DFT results

Within DFT (r2SCAN), ScMgRhPd (F-43m) is found to have a bulk modulus of 127 GPa. Within vdW-DF-cx, In2SbAs (P4/mmm) ((1,1) superlattice) is found to have a bulk modulus of 59 GPa. HfCuGa2 (Cmcm) was studied in PET-MAD-S 1.6 (machine-learned potential), where its bulk modulus equals 122 GPa. C2H12F6N2O6P2U2 (P-1) was studied in r2SCAN+rVV10, where its bulk modulus equals 40 GPa. C18H42O2OsP2 (P-1) was studied in r2SCAN+rVV10, where its bulk modulus equals 12 GPa. BaMg6Sn2 (P4/mmm) was studied in DFT (r2SCAN), where its bulk modulus equals 40 GPa. Mg8ZnGa2 (C2/m) was studied in DFT (r2SCAN), where its bulk modulus equals 46 GPa. FePb2 (I4/mcm) was studied in DFT-PBEsol, where its bulk modulus equals 68 GPa. CaBiO2F (P2_1/m) was studied in DFT (r2SCAN), where its bulk modulus equals 51 GPa. SrRu2SiP (I4mm) was studied in DFT (r2SCAN), where its bulk modulus equals 85 GPa. Within DFT (r2SCAN), VGaAl2 (I4/mmm) is found to have a bulk modulus of 132 GPa. NaCuAl2Te4 (C2/m) was studied in r2SCAN+rVV10, where its bulk modulus equals 26 GPa. Within r2SCAN+rVV10, MgHg4Te5 (I-4m2) is found to have a bulk modulus of 42 GPa. YCoAl2 (Cmcm) was studied in PET-OMat-S (machine-learned potential), where its bulk modulus equals 87 GPa. Ca2ZnSi3 (Fmmm) was studied in DFT (r2SCAN), where its bulk modulus equals 68 GPa. Sc4Pd2ZnIn (R-3m) was studied in DFT (r2SCAN), where its bulk modulus equals 97 GPa. Within DFT-PBEsol, ZrNbMn4 (P-3m1) is found to have a bulk modulus of 223 GPa. CaGaAlGe (P-3m1) was studied in DFT (r2SCAN), where its bulk modulus equals 59 GPa. Within r2SCAN+U, MnCrVO6 (P-421m) is found to have a bulk modulus of 236 GPa. La2Pd4ZnAl3 (P-4m2) was studied in DFT (r2SCAN), where its bulk modulus equals 101 GPa. Within DFT (r2SCAN), hexaboron monoxide (R-3m) is found to have a bulk modulus of 237 GPa. In experiments on B6O (R-3m), the bulk modulus is 243 GPa (polycrystal, 99% dense, pulse-echo ultrasound). cuprous tetrachloroaluminate (P-42c) was studied in DFT (r2SCAN), where its bulk modulus equals 15 GPa. Cs3FeO3 (P2_1/c) was studied in DFT (r2SCAN), where its bulk modulus equals 28 GPa. Within r2SCAN+rVV10, Sc5Sb4Se (Immm) is found to have a bulk modulus of 75 GPa. Within DFT (r2SCAN), TiW3 (Cmcm) is found to have a bulk modulus of 258 GPa. Within PET-OMAD-S (machine-learned potential), CsRbMg2As2 (P4mm) is found to have a bulk modulus of 22 GPa. Within r2SCAN+U, Zn3NiFe8O16 (C2) is found to have a bulk modulus of 184 GPa. CuAgIn12Bi2 (I4/mmm) was studied in DFT-PBEsol, where its bulk modulus equals 46 GPa. Mn2CrIr2CuGa2 (P-4m2) was studied in MACE-MPA-0 (machine-learned potential), where its bulk modulus equals 169 GPa. Within DFT (r2SCAN), CaTiGeO5 (C2/c) is found to have a bulk modulus of 123 GPa. Within DFT (r2SCAN), TmPdAs (Pnma) is found to have a bulk modulus of 121 GPa. Ga2Al2BSb5 (R3m) was studied in PET-OMat-S (machine-learned potential), where its bulk modulus equals 52 GPa.